ScRuAl (space group No. 74) by r2SCAN meta-GGA → states at the Fermi level per eV per atom of its element (Sc 3d) 0.47, states at the Fermi level per eV per atom of its element (Ru 4d) 0.59, states at the Fermi level per eV per atom of its element (Al 3p) 0.26
Li2GeO3 (space group Cmc21), self-trapped hole by r2SCAN meta-GGA → trapping energy 0.90 eV, level above valence band 2.36 eV, distortion energy 1.46 eV, hopping barrier 0.23 eV
Ni3Sn (space group I4/mmm) by HISS → lowest optical phonon at the zone centre (negative if imaginary) 170.9 cm⁻¹
Na$_2$ThAs$_2$ (space group No. 164), (11-20) biaxial strain, ε = -1.2% by DFT (PBEsol) → energy relative to the unstrained cell 2.073 meV/atom, mean in-plane stress, positive in tension -1.092 GPa
alpha-PbCl2-type manganese difluoride(001), film 6.9 angstroms in thickness by r2SCAN+rVV10 (remark: not the ground state) → net moment 1.67 μB/atom
NaPt$_2$Se$_3$ (space group No. 166) by HSE06 hybrid DFT → mean electron mass 0.32 m_e
Ba$_2$AgAu$_4$Sb$_3$ (space group No. 115), uniaxial strain ∥ [110]: +2.25%, transverse dimensions constant by r2SCAN meta-GGA → density of states within about 0.2 eV of the Fermi level 0.274 states/eV per atom, energy relative to the unstrained cell 3.027 meV/atom, uniaxial stress, positive in tension 1.756 GPa
YCo$_3$Si$_2$ (space group No. 191) by r2SCAN meta-GGA → width of hyperbolic range 0.00 eV, mean interband ε2 from 800 to 2500 nm 29
rhombohedral AgScO$_2$(01-12)/hexagonal CdSe(11-20) junction by r2SCAN+rVV10 with HSE06 band edges → valence offset (film less substrate) -0.353 eV, conduction offset (film less substrate) 1.71 eV
Sc$_4$CN (space group No. 10) by r2SCAN meta-GGA → unscreened plasma energy of free electrons 2.61 eV, least unscreened plasma energy over polarisations 2.49 eV, lowest plasmon 13.73 eV, sunlight absorbed by an opaque piece 62 %, daylight through a 10 nm film 58 %, width of hyperbolic range 0.00 eV
trigonal Sm$_2$O$_2$S(01-11)/orthorhombic MoO$_3$(100) junction by r2SCAN+rVV10 with HSE06 band edges (remark: 4f levels left out) → valence offset (film less substrate) 2.82 eV, conduction offset (film less substrate) 3.55 eV
CuInGeSe$_4$ (space group No. 82), F$_{Se}$ defect by HSE06 hybrid DFT → transition level above valence band (+1/-1) 1.10 eV, transition level below conduction band (+1/-1) 0.64 eV
GaBiV$_2$O$_8$ (space group No. 2) by r2SCAN meta-GGA → calculated band gap 2.16 eV
TiFeIr$_4$Zn$_2$ (space group No. 123) by r2SCAN meta-GGA → volume 13.8 Å³/atom
Ti$_6$MoFe$_5$ (space group No. 71) by r2SCAN meta-GGA → volume 13.7 Å³/atom
ZnBe2S3 (space group P31) by r2SCAN meta-GGA → net moment 0.00 μB/atom
Fe$_3$OF$_5$ (space group No. 31) by r2SCAN+U → energy of formation -2.38 eV/atom
Ag$_2$HgSI$_2$(100) (space group No. 36), film 6.8 angstroms in thickness by r2SCAN meta-GGA → surface electron affinity 4.13 eV
CdHg2STe2 (space group P3m1) by PET-OMat-S (machine-learned potential) (remark: without LO-TO splitting) → top optical phonon 222 cm-1
Sc$_5$Ni$_2$Sb (space group No. 140) by r2SCAN meta-GGA (remark: the magnetic order is undecided) → largest atomic moment 0.09 μB, magnetisation 0.03 T, size of the spin polarisation at Fermi level 19 %
Y$_8$SiSe$_3$S$_3$ (space group No. 166) by r2SCAN meta-GGA → elastic constant (C11) 140 GPa, elastic constant (C12) 42.0 GPa, elastic constant (C13) 52.5 GPa, elastic constant (C33) 124 GPa, elastic constant (C44) 57.8 GPa, elastic constant (C14) -16.0 GPa
Y$_3$Pd$_2$In$_2$ (space group No. 65) by r2SCAN meta-GGA → resistivity times mean free path along worst axis 30.1 ×10⁻¹⁶ Ω m², spin polarisation of current -9 %
RhGe2 (space group Fm-3m), on the lattice of RhSn2 by HSE06 hybrid DFT → density of states within about 0.2 eV of the Fermi level 0.395 states/eV per atom, mean Fermi velocity 8.126 10⁵ m/s
D022 tantalum trialuminide by HISS+SOC → volume 15.5 Å³/atom; vs experiment: volume = 15.75 Å³/atom (293 K, diffraction)
SrRhGa$_2$ (space group No. 166) by r2SCAN meta-GGA → electrons per atom (filled shells, Rh 4d) 8.5, band centre from the Fermi level (filled shells, Rh 4d) -2.53 eV, electrons per atom (filled shells, Ga 4s) 1.2, band centre from the Fermi level (filled shells, Ga 4s) -6.72 eV, electrons per atom (filled shells, Ga 4p) 2.3, band centre from the Fermi level (filled shells, Ga 4p) -2.91 eV
cubic CrN(100) on a tetragonal Ga$_2$AsP(100) [zincblende (110)] substrate by r2SCAN+rVV10 → work of separation 0.89 J/m², shortest distance across 2.46 Å, interface dipole -0.98 eV
ordered Ta$_{0.2}$Nb$_{0.8}$ (space group No. 166) by DFT (PBEsol) (remark: without LO-TO splitting) → top optical phonon 194 cm-1
RbPd$_2$O$_3$ (space group No. 166) by r2SCAN meta-GGA (remark: without LO-TO splitting) → top optical phonon 549 cm-1
Hg2NpO4 (space group P-1) by HSE06 hybrid DFT → calculated band gap 2.08 eV
Bi8Te3 (space group R-3m) by r2SCAN+rVV10 → interband ε2 (3 eV) 11, interband ε2 (5 eV) 2.9
In$_3$Ti on an amorphous Al$_2$O$_3$ substrate by r2SCAN with HSE06 band edges (remark: a learned potential made the glass; doubtful) → hole barrier 4.288 eV
La$_2$Rh$_3$CuAl$_4$ (space group No. 115) by r2SCAN meta-GGA → volume 18.9 Å³/atom